Crystal & Space group & Case & Functional & Result & experiment \\
\hline
Al2Si & P-3m1 & - & DFT (LDA) & min. optical phonon freq. at Γ (imag. as negative) 205.2 cm-1 & - \\
MnFeRhSi & F-43m & - & DFT-r2SCAN & bulk modulus B 184 GPa & - \\
PbVO3 & P21/m & - & r2SCAN+U & cell volume per atom 14.9 A^3/atom & PbVO3 (P4mm): volume 13.49 Å³/atom (293 K, diffraction) \\
CaIr2Ge2 & I4/mmm & - & DFT-r2SCAN & number of 5d electrons per iridium atom in filled states 8.2; centroid of the occupied Ir 5d PDOS (E_F = 0) -3.25 eV; number of 4s electrons per germanium atom in filled states 1.5; centroid of the occupied Ge 4s PDOS (E_F = 0) -9.69 eV; number of 4p electrons per germanium atom in filled states 3.0; centroid of the occupied Ge 4p PDOS (E_F = 0) -4.27 eV & - \\
Y2VO4(PO4) & I-4m2 & valence-band holes & r2SCAN with spin–orbit coupling & thermopower S with 1e+18 carriers/cm³ at 300 K 715 μV/K; thermopower S with 1e+19 carriers/cm³ at 300 K 517 μV/K; thermopower S with 1e+20 carriers/cm³ at 300 K 321 μV/K; thermopower S with 1e+21 carriers/cm³ at 300 K 143 μV/K & - \\
Ge2ON2 & Cc & - & DFT-r2SCAN & theoretical bandgap 3.02 eV & - \\
SrCr2(P2O7)2 & P-1 & - & DFT-HSE06 & maximum absolute local magnetic moment on Cr (atomic-sphere integration) 2.44 Bohr magnetons & - \\
Mg2TeSe & R3m & at 300 K & r2SCAN+rVV10 & cutoff frequency for 50% of the phonon heat transport in 100 nm grains 58 cm-1; cutoff frequency for 90% of the phonon heat transport in 100 nm grains 100 cm-1 & - \\
CoNi2Ir3 & C2/m & - & DFT-r2SCAN & number of 3d electrons per cobalt atom in filled states 7.6; centroid of the occupied Co 3d PDOS (E_F = 0) -2.86 eV; number of 3d electrons per nickel atom in filled states 8.7; centroid of the occupied Ni 3d PDOS (E_F = 0) -2.16 eV; number of 5d electrons per iridium atom in filled states 7.9; centroid of the occupied Ir 5d PDOS (E_F = 0) -3.69 eV & - \\
FePd2Ni5 & I4/mmm & 3 GPa & DFT-PBEsol & cell volume per atom 11.5 A^3/atom & - \\
Y4CSe3 & I4/mmm & - & DFT-r2SCAN & partial DOS of Y 4d states at E_F per eV and Y atom 0.59; partial DOS of C 2p states at E_F per eV and C atom 0.096; partial DOS of Se 4p states at E_F per eV and Se atom 0.051 & - \\
CuC4N2H4Cl2 & C2/m & at 300 K & r2SCAN+rVV10 & v_median of heat-carrying phonons 2.3 km/s; median τ_ph (heat carriers) 3.7 ps & - \\